DFT results

N3WY (C2/c) by G0W0 with spin-orbit coupling -> computed E_gap 3.47 eV
Ga2SeTe (P-6m2), P-6m2 ordering, 0% unlike pairs by evGW@r2SCAN -> computed E_gap 1.54 eV [experiment: GaTe0.5Se0.5 (alloy, monoclinic, C2/m): band gap = 1.8 eV (nanostructure, photoluminescence)]
La2MnO6Zn (C2/m) by r2SCAN+U -> computed E_gap 2.35 eV
C13H11BrN2O (P-1) by hybrid DFT (HSE06) -> computed E_gap 3.53 eV
TaNb5Mo4 (P4/mmm) by DFT (r2SCAN) -> computed E_gap 0.00 eV
Hf2S10Sn2Zr (P-3m1), in the Hf2ZrSn2Se10 lattice by r2SCAN+D3(BJ) -> computed E_gap 1.43 eV
PbTcO4Cl (C2/m) by hybrid DFT (HSE06) -> computed E_gap 3.08 eV
NiFe2O4 (Ima2) by r2SCAN+U -> computed E_gap 1.29 eV
GaLaPd(10-10) slab (P-62m), 18.6 Å thick film by hybrid DFT (HSE06) -> computed E_gap 0.00 eV
FePS (Pmn2_1) by DFT (r2SCAN) -> computed E_gap 0.00 eV [experiment: FePS (arsenopyrite type, P21/c): band gap = 0.25 eV (ceramic, thermal gap, from data above 500 K, resistivity versus temperature)]
C7H5BrO2 (P2_1) by HSE06+D3(BJ) -> computed E_gap 3.08 eV
OsSbTe (P2_1/c) by hybrid DFT (HSE06) -> computed E_gap 1.45 eV
Ca3LaGdTh3Br24 (Pm) by hybrid DFT (HSE06) -> computed E_gap 3.17 eV
SnGa4S7 (Pc) by revM06 -> computed E_gap 4.92 eV [experiment: band gap = 3.1 eV (monoclinic)]
ZnScRhO4 (Imma) by hybrid DFT (HSE06) -> computed E_gap 2.64 eV
CuLiRu2Sc4 (P4/nmm), superlattice, 2/2 stacking by hybrid DFT (HSE06) -> computed E_gap 0.00 eV